Calculated properties

Crystal	Symmetry	Case	experimental value	Functional	Remark	Average electron effective mass [mₑ]
CAuClSe	Cmcm	-0.5% biaxial strain in the (010) plane	-	TASK	-	1.00
alpha-Ga₂O₃	-	-	Ga2O3 (alpha (corundum, rhombohedral), R-3c): electron mass = 0.297 m_e (film, in the basal plane, infrared ellipsometry)	r2SCAN	-	0.26
trigonal CaGe₂S₃	#164	-	-	OFR2	-	0.25
PbAuF5	P-1	-	-	MVS	doubtful	0.65
Ca2MnO3	P-3m1	-	-	r2SCAN+U	-	0.85
tetragonal Bi₂VSbO₈	#82	-	-	r2SCAN+D3(BJ)	-	2.27
orthorhombic C₈H₄N₂	#31	-	-	r2SCAN+rVV10	-	2.30
monoclinic Ag₂PbTiF₈ (silver lead titanium fluoride)	#10	-	-	r2SCAN	-	6.10
NaBeAs	P4/nmm	-	-	HLE17	doubtful	0.39
cubic Zn₄P₆ON₁₂	#217	-	-	r2SCAN	-	0.99
monoclinic Ru(NH₃)₄(HSO₃)₂	#14	-	-	r2SCAN+rVV10	-	0.61
rhombohedral HgAsP	#160	-	-	r2SCAN	-	0.25
post-perovskite MgGeO₃	-	+1% (001) biaxial strain, out-of-plane dimension fixed	-	LDA	-	0.28
orthorhombic FrLiCm₂O₄	#63	-	-	r2SCAN	-	0.76
Sn(HF2)F3	C2/c	-	-	r2SCAN+rVV10	-	0.68
Pb2TeBr2	R-3m	-	-	LDA	-	0.20
rhombohedral AuIrSe₂ (gold iridium selenide)	#166	-	-	PBEsol	-	0.28
trigonal RbTlWCl₆ (rubidium thallium tungsten chloride)	#163	-	-	r2SCAN+U+rVV10	-	5.20
NaK5P2	P3m1	-	-	PBEsol+D3(BJ)	-	0.13